Calculated properties

SevenNet-0 (machine-learned potential) gives In$_2$Al$_3$GaN$_6$ [P1] a bulk modulus of 171 GPa.
PBEsol gives LiNbO3-type lithium osmate [R3c] a bulk modulus of 172 GPa.
rev-vdW-DF2 gives graphite (carbon) [P6$_3$/mmc] (+1% equibiaxial strain in (0001)) a bulk modulus of 145 GPa. When unstrained C (graphite, P63/mmc) is measured, the bulk modulus is 34 GPa.
PBEsol gives TiNiSi [F-43m] a bulk modulus of 171 GPa.
r2SCAN+rVV10 gives NaBiV$_2$O$_6$ [P4mm] a bulk modulus of 73 GPa.
SevenNet-0 (machine-learned potential) predicts that HfWN [P3m1] has a bulk modulus of 253 GPa.
PBEsol predicts that spinel cadmium aluminate [Fd-3m] has a bulk modulus of 187 GPa.
PBEsol gives MgO [Fm-3m] a bulk modulus of 158 GPa. Experiment gives it a bulk modulus of 162.2 GPa (periclase).
PBEsol predicts that cubic gallium phosphide (at a pressure of 1 GPa) has a bulk modulus of 89 GPa. When GaP (zincblende, F-43m) at ambient pressure is measured, the bulk modulus is 87.4 GPa (EXAFS).
r²SCAN predicts that EuNiIn$_2$ [Cmcm] has a bulk modulus of 60 GPa.
PBE predicts that Cd$_3$PbF$_8$ [Pm-3m] has a bulk modulus of 86 GPa.
PBEsol predicts that rutile germanium dioxide has a bulk modulus of 231 GPa. When it is measured, the bulk modulus is 257.6 GPa (rutile, ultrasonics).
PET-OMAD-S (machine-learned potential) predicts that HfNb3B8 [P6/mmm] has a bulk modulus of 255 GPa.
PBEsol predicts that CaPd [Pm-3m] (at the lattice parameters of CaCd) has a bulk modulus of 17 GPa.
vdW-DF2 predicts that K$_2$CdCl$_4$ [I4/mmm] has a bulk modulus of 22 GPa.
PBEsol gives NaInSe$_2$ [R-3m] (at a pressure of 1 GPa) a bulk modulus of 47 GPa.
PET-OMAD-S (machine-learned potential) predicts that GaB3As4 [P-43m] has a bulk modulus of 111 GPa.
r2SCAN+rVV10 gives V$_6$SeS$_{11}$ [Pmn2$_1$] a bulk modulus of 47 GPa.
r²SCAN predicts that fcc copper has a bulk modulus of 164 GPa. Experiment gives it a bulk modulus of 137.1 GPa (300 K, ultrasonic pulse-echo).
r2SCAN+U gives Fe4B6O13 [I-42m] a bulk modulus of 191 GPa.
LDA predicts that CaZnSbF [P4/nmm] has a bulk modulus of 62 GPa.
PBEsol gives delafossite copper gallium oxide [R-3m] (at a pressure of 20 GPa) a bulk modulus of 250 GPa. In the lab, CuGaO2 (delafossite, R-3m) at ambient pressure shows a bulk modulus of 202 GPa (powder).
r²SCAN predicts that LaMn$_2$GeSi [I4mm] has a bulk modulus of 83 GPa.
PBE gives ScNiAl$_2$ [Cmcm] a bulk modulus of 106 GPa.